At the r2SCAN+rVV10 level, Mn2KPSe [Cmcm, orthorhombic] shows a net moment of 0.00 μB per atom. According to PBE+D3(BJ), a sheet of aluminium antimonide [R-3m, rhombohedral] (2-layer slab) has a cleavage energy of 0.71 J/m². According to r2SCAN meta-GGA, CeMg7NiIn [Immm] has a largest atomic moment of 0.90 μB, a magnetisation of 0.05 T and a size of the spin polarisation at Fermi level of 19 %. According to LAK, NaNCO [R3m, rhombohedral] (biaxially strained by -1% in the (11-20) plane) has a theoretical smallest direct gap of 4.887 eV. At the r2SCAN meta-GGA level, ZnNiSb2 [P-3m1, trigonal] shows a density of 7.76 g/cm³, an energy above competing phases of 67 meV/atom, a cohesive energy of 2.93 eV/atom and a states at Fermi level of 0.38 per eV per atom. At the r2SCAN+U level, Cr2In2O7 [I-4, tetragonal] shows a largest atomic moment of 1.72 μB and a magnetisation of 0.39 T. According to DFT (PBE), RuZr3N4 [I4/mmm] has a volume of 11.7 Å³ per atom. According to DFT-LDA, AIS [R-3m, rhombohedral] has a volume of 18.5 Å³ per atom. In the lab, it shows a volume of 19.76 Å³/atom (diffraction).